Calculated properties

Compound  Space group  Case  Functional  Remark  Result  measured
rocksalt ThS  -  -  HSE06, corrected for spin-orbit coupling  -  formation energy -2.0 eV/atom  formation enthalpy -418.7 kJ/mol (face-centred cubic)
tetragonal Hf$_4$Rh$_5$In  P4/mmm, no. 123  -  r2SCAN  -  states at the Fermi level 0.64 per eV per atom  -
hexagonal RbY$_2$TlS$_4$  P$\bar{6}$m2, no. 187  -  PBEsol+SOC  -  lowest optical phonon at the zone centre (negative if imaginary) 41.27 cm⁻¹  -
Ag2Tl2S3Se  C2  -  PET-MAD-S 1.6 (machine-learned potential)  -  lowest optical phonon at the zone centre (negative if imaginary) 21.95 cm⁻¹  -
trigonal EuAl$_2$Si$_2$  P$\bar{3}$m1, no. 164  -  r2SCAN  -  magnetisation 0.75 T; spin polarisation at Fermi level 71 %  saturation moment per atom 1.4 μB (single crystal, in a saturating field, 2 K, SQUID magnetisation)
trigonal LiPdGaF$_6$  P$\bar{3}$1c, no. 163  (10$\bar{1}$0) surface, top layer a half-occupied layer of Pd$_2$F$_4$, then LiGaF$_4$  r2SCAN  -  moment within spheres of topmost atoms (Pd) 0.00 μB  -
cubic TaFeRuGe  F$\bar{4}$3m, no. 216  -  r²SCAN + SOC  -  magnetic anisotropy constant -1.50 MJ/m³; magnetic anisotropy energy -0.53 meV per magnetic atom  -
tetragonal ordered KMgAs$_{0.5}$P$_{0.5}$  P4mm, no. 99  Al$_{\mathrm{Mg}}$ defect, in the growth that favours it most  r²SCAN+rVV10 with HSE06 band edges  -  formation energy with Fermi level in mid gap 0.03 eV  -
tetragonal Cs$_3$Cd$_2$F$_7$  I4/mmm, no. 139  -  r2SCAN  -  shear modulus 18.2 GPa; Young's modulus 48.4 GPa; Poisson ratio 0.33; density 5.29 g/cm³; hydrostatic bulk modulus 46.4 GPa; universal anisotropy index 0.88  -
SiO$_2$(110) (I$\bar{4}$2d) grown on Gd$_3$BiO$_3$(001)  -  -  r²SCAN+rVV10 with HSE06 band edges  4f levels left out  valence offset (film less substrate) -6.12 eV; conduction offset (film less substrate) 1.09 eV  -
orthorhombic LaAu$_3$In  Cmcm, no. 63  -  r2SCAN  -  elastic constant (C11) 79.8 GPa; elastic constant (C12) 55.5 GPa; elastic constant (C13) 75.6 GPa; elastic constant (C22) 157 GPa; elastic constant (C23) 97.2 GPa; elastic constant (C33) 127 GPa  -
monoclinic NH$_4$La(SO$_4$)$_2$  P2$_1$/m, no. 11  -  r2SCAN  -  bulk modulus 42 GPa  -